CaLaAl3O7 (P21), (100) surface, ending in Ca over half a plane of La and 2 O, from the bulk band edges by HSE06 → surface ionization energy 4.25 eV
VNi (P21/m), -0.8% uniaxial strain along [010] by MEAM (force field) → lowest optical phonon at the zone centre (negative if imaginary) 163.4 cm⁻¹
trigonal Ga2SiS (P-3m1) by r2SCAN+rVV10 → density 3.90 g/cm³, energy above competing phases 172 meV/atom, cohesive energy 3.70 eV/atom, states at Fermi level 0.17 per eV per atom
Na4In3AsS8 (R-3m) by r2SCAN shifted to the HSE06 gap → calculated onset above band gap 0.59 eV, onset of direct absorption at 10 per μm 2.95 eV, direct absorption at 589 nm 0.00 per μm, efficiency of an ideal solar cell 0.5 μm thick by direct absorption 5.7 %
Ta2NbS6 (C2/m) by r2SCAN+rVV10 → elastic constant (C11) 56.7 GPa, elastic constant (C12) 17.8 GPa, elastic constant (C13) 50.6 GPa, elastic constant (C22) 172 GPa, elastic constant (C23) 24.0 GPa, elastic constant (C33) 81.4 GPa
tetragonal Ru5NbZr2Si2 (P4/mbm) by r2SCAN → absorption of a small sphere in water (400 to 700 nm) 7.4 μm²/μm³, absorption of a small sphere in water (700 to 1350 nm) 2.7 μm²/μm³
monoclinic Au2Cu4La3 (C2/m) by r2SCAN → interband ε2 (0.5 eV) 56, interband ε2 (0.75 eV) 49, interband ε2 (1 eV) 47, interband ε2 (1.25 eV) 40, interband ε2 (1.5 eV) 19, interband ε2 (2 eV) 6.0
rhombohedral Sn4Co2Mg (R-3m) by r2SCAN → volume 20.2 Å³ per atom
tetragonal mercury(I) fluoride (I4/mmm) by LDA → calculated smallest direct gap 2.364 eV
trigonal W2ZrS2Se4 (P-3m1) by rVV10 (remark: without LO-TO splitting) → highest zone-center phonon frequency 319 cm⁻¹
tetragonal Rh3CoLa2As4 (P-4m2) by r2SCAN → states at the Fermi level 0.42 per eV per atom
monoclinic ThY2Cs3S6 (C2/m) by r2SCAN+rVV10 → permittivity at 633 nm (ε1) 3.6, permittivity at 633 nm (ε2) 0.50
tetragonal ZnAuPd2 (P4/mmm) by r2SCAN (remark: metallic, and in good metals electrons carry most of the heat) → electronic thermal conductivity by Wiedemann Franz at 300 K 210 W/(m K), bulk over shear modulus 3.55, longitudinal sound speed 4.14 km/s, transverse sound speed 1.87 km/s, mean sound speed 2.11 km/s, Debye temperature 254 K, minimum lattice thermal conductivity 0.72 W/(m K)
monoclinic Ga3InN4 (Cm), magnesium on the indium site (Mg_In), in equilibrium with the phases into which the crystal would decompose by r2SCAN with HSE06 band edges (remark: further charges may be stable) → formation energy with Fermi level at valence band top (charge 0) 1.16 eV, formation energy with Fermi level at valence band top (charge -1) 1.57 eV
α-silicon nitride, zinc on the silicon site (Zn_Si), site 6c at 0.09 0.83 0.29 by r2SCAN with HSE06 band edges (remark: further charges may be stable) → emission width at 300 K (electron capture at charge -1) 0.65 eV
CaCu5-type lanthanum pentanickel by vdW-DF-cx → volume 13.8 Å³ per atom [expt.: volume 14.46 Å³/atom (diffraction)]
orthorhombic ZrSr2O4 (Pbam), lithium on the strontium site (Li_Sr) by r2SCAN with HSE06 band edges → emission width at 300 K (electron capture at charge 0) 0.69 eV
tetragonal ScLaSi (I4/mmm) by r2SCAN → quadrupole coupling size (Sc) 10.3 MHz, highest NQR line (Sc) 2.20 MHz, field gradient Vzz (Si) -0.18 ×10²¹ V/m², field gradient's asymmetry (Si) 0.00
orthorhombic Pt3Pd4Hf (Immm) by r2SCAN → elastic constant (C44) 95.6 GPa, elastic constant (C55) 114 GPa, elastic constant (C66) 102 GPa
FeNi6Al (P4/mmm) by r2SCAN → bulk modulus 206 GPa
orthorhombic Ir13Fe3 (Amm2) by r2SCAN (remark: metallic, and in good metals electrons carry most of the heat) → bulk over shear modulus 1.75, longitudinal sound speed 5.32 km/s, transverse sound speed 3.03 km/s, mean sound speed 3.37 km/s, Debye temperature 417 K, minimum lattice thermal conductivity 1.1 W/(m K)
cubic In5AgO8 (F-43m), at 300 K by r2SCAN → frequency below which heat is carried in 100 nm grains (50%) 104 cm-1, frequency below which heat is carried in 100 nm grains (90%) 259 cm-1
tetragonal GaAu3Sr (I4mm) by MACE-MPA-0 (machine-learned potential) → formation energy -0.56 eV per atom
La2Pd9In (Cmmm) by r2SCAN → permittivity at 633 nm (ε1) -4.7, permittivity at 633 nm (ε2) 23
orthorhombic tin(II) selenide (Pnma), interstitial tin (Sn_i) by r2SCAN+rVV10 with HSE06 band edges → transition level above valence band (+1/0) 0.90 eV, transition level below conduction band (+1/0) 0.14 eV
cubic In3LiF6 (Fm-3m) by r2SCAN shifted to the HSE06 gap → refractive index at long wavelengths 1.88, electronic permittivity 3.54, refractive index at 589 nm 1.96, Abbe number 15, onset of direct absorption at 1 per μm 3.90 eV, calculated onset above band gap 0.23 eV
CsKIn2I8 (R-3) by r2SCAN shifted to the HSE06 gap + spin-orbit coupling → refractive index at 589 nm (across c) 2.05, refractive index at 589 nm (along c) 2.02
monoclinic Ti6CN2 (C2/m) by r2SCAN → bulk modulus 185 GPa
AgP3S6 (P2/c) by r2SCAN+rVV10 → distance to the next valence band 0.00 eV
monoclinic CaBa2B2Se6 (C2/m) by WC (remark: doubtful: it includes the strain energy of another functional's geometry) → formation energy -1.13 eV per atom
monoclinic Be13C5N2 (C2) by G0W0 from r2SCAN → calculated least direct gap by G0W0 with spin-orbit coupling 2.75 eV, calculated excess of the least direct gap over the band gap by G0W0 with spin-orbit coupling 0.06 eV
ScMnP (P-62m) by r2SCAN → shear modulus 85.8 GPa, Young's modulus 206 GPa, Poisson ratio 0.20, density 4.71 g/cm³, hydrostatic bulk modulus 115 GPa, universal anisotropy index 0.22